Crystal  Space group  System  Theory  Remark  Result  observed
monoclinic PtNi  P2, monoclinic  -  r2SCAN  -  magnetisation 0.53 T; spin polarisation at Fermi level -61 %  Ni0.5Pt0.5 (alloy, Fm-3m): saturation moment per atom = 0.22 μB (average moment per atom)
monoclinic HfBaAsPO8  Cm, monoclinic  under biaxial strain of +2.4% in the (100) plane  PBEsol  doubtful  hole mass (harmonic mean over directions) 3.045 m_e  -
Ba2NiWO6  Fm-3m  -  GW (G0W0@r2SCAN)  -  calculated least direct gap 4.02 eV; calculated band gap with spin-orbit coupling 3.96 eV; quasiparticle weight at valence top 0.68; quasiparticle weight at conduction bottom 0.78  band gap = 3.2 eV (powder, UV-visible diffuse reflectance)
trigonal Mn2SrRb3F9  P-3m1, trigonal  -  r2SCAN+U  -  energy above hull 32 meV/atom; density 4.07 g/cm³  -
(1 0 0)-oriented monoclinic FeSbS surface  P21/c, monoclinic  outermost layer Sb, subsurface Fe, from the bulk band edges  HSE06  -  surface electron affinity 3.90 eV  -
trigonal ordered W0.75Mo0.25Se1.5S0.5  P3m1, trigonal  -  HSE06 with spin–orbit coupling  -  undoped Seebeck coefficient with scattering by density of states (600 K) -424 μV/K; undoped Seebeck coefficient with scattering by density of states (900 K) -334 μV/K  -
La2H4Po  R-3m  -  r2SCAN  -  electron effective mass 1.10 m_e  -
Na2PdSeS  Cmc21  -  r2SCAN  -  distance to the next valence band 0.03 eV  -
AgCu8  I4/mmm  -  EAM (force field)  -  volume 12.6 Å³/atom  -
tetragonal Ga3Pb5F19  I4cm, tetragonal  -  r2SCAN shifted to the HSE06 gap  -  refractive index at long wavelengths 1.68; electronic permittivity 2.83; refractive index at 589 nm 1.70; birefringence at long wavelengths 0.020; birefringence at 589 nm 0.021; Abbe number 47  -
PrHg(110) [Pm-3m]/BAs(110) [F-43m]  -  -  r2SCAN+rVV10 with HSE06 band edges  this method failed a lab check: a barrier's change between two metals on one substrate; 4f levels left out  electron barrier 1.39 eV; hole barrier 0.36 eV  -
triclinic C18H14MnN8O4  P-1, triclinic  -  r2SCAN+rVV10  -  distance to the next valence band of its spin 0.08 eV; distance to the valence top of the other spin 0.80 eV  -
tetragonal BiIn8Ca2  P4/mmm, tetragonal  -  r2SCAN  -  states at Fermi level with spin-orbit coupling 0.48 per eV per atom  -
V3Re  Fm-3m  -  r2SCAN  -  volume 13.5 Å³/atom  -
monoclinic C6H14N4  P21/c, monoclinic  -  r2SCAN+rVV10  -  bulk modulus 19 GPa  -
InSnCrCl6  P3  -  N12  -  magnetic moment 0.33 μB/atom  -
(0 0 1)-oriented triclinic Na4Ge2Se5 surface  P-1, triclinic  outermost layer a half layer of Na, subsurface Se  r2SCAN+rVV10  -  surface energy 0.39 J/m2  -
cubic InPdNi4  F-43m, cubic  -  r2SCAN  -  volume 12.7 Å³/atom  -
GaSc7N8  R-3m  -  SevenNet-0 (machine-learned potential)  -  formation energy -1.72 eV/atom  -
monoclinic ordered Nb0.3Ta0.7  C2/m, monoclinic  -  PBEsol  -  density of states within about 0.2 eV of the Fermi level 1.344 states/eV per atom  -
triclinic MgGe2O5  P-1, triclinic  -  HSE06  -  electronic permittivity 3.42; refractive index 1.85; birefringence 0.059; reflectance below the gap 0.089; electronic polarisability 8.64 Å³ per formula unit  -
wurtzite GaSb  P63mc, hexagonal  vacancy on the antimony sublattice  r2SCAN+rVV10 with HSE06 band edges  -  transition level above valence band (0/-1) 0.02 eV; transition level below conduction band (0/-1) 0.72 eV; transition level above valence band (-1/-2) 0.09 eV; transition level below conduction band (-1/-2) 0.65 eV; transition level above valence band (-2/-3) 0.20 eV; transition level below conduction band (-2/-3) 0.54 eV  -
Ti2Fe2Ir2SnAl  P-4m2  -2% uniaxial strain along [110]  HSE06  -  magnetic moment 0.13 μB/atom  -
delta-Pd2Al3  P-3m1  Li substituting for Pd, 1 in 18  HISS  -  density of states within about 0.4 eV of the Fermi level 0.200 states/eV per atom  -
cubic ZnCo4Sc  F-43m, cubic  +3% uniaxial strain parallel to [111]  PET-OMat-S (machine-learned potential)  without LO-TO splitting  highest zone-center phonon 338 cm-1  -
Sr2PdSn2O8  C2/m  -  HSE06  -  electronic permittivity 3.93; refractive index 1.98; birefringence 0.307; reflectance below the gap 0.108; electronic polarisability 22.2 Å³ per formula unit  -
orthorhombic InLuCsF7  Amm2, orthorhombic  -  PBEsol  -  shear modulus (Hill average) 33.71 GPa; Young's modulus (Hill average) 87.49 GPa; Poisson's ratio (Hill average) 0.298; longitudinal speed of sound in a polycrystal 4.545 km/s; transverse speed of sound in a polycrystal 2.439 km/s  -
trigonal W4Ti3Si4N13  P-3m1, trigonal  -  r2SCAN  -  density 7.91 g/cm³; cohesive energy 6.42 eV/atom; states at Fermi level 0.15 per eV per atom  -
Cu3Sn(001) [Pmmn] on a CaBr2(100) [Pnnm] substrate  -  -  r2SCAN+rVV10  this method failed a lab check: work of separation  work of separation 0.21 J/m²  -
cubic ordered Ga0.875Al0.125P  F-43m, cubic  -  r2SCAN  -  specific heat at 300 K 0.454 J/(g K)  -
rhombohedral SnIn6Cl8  R-3, rhombohedral  Mössbauer hyperfine parameters of 119Sn  r2SCAN+rVV10  -  isomer shift against CaSnO3 or SnO2 (Sn) 4.33 mm/s; quadrupole splitting (Sn) -0.07 mm/s; field gradient Vzz (Sn) 0.90 ×10²¹ V/m²; field gradient's asymmetry (Sn) 0.00  -
triclinic Rb3GePSe7  P-1, triclinic  hydrogen interstitial, under the most favorable growth conditions for the defect  r2SCAN+rVV10 with HSE06 band edges  further charges may be stable  formation energy with Fermi level in mid gap 1.65 eV  -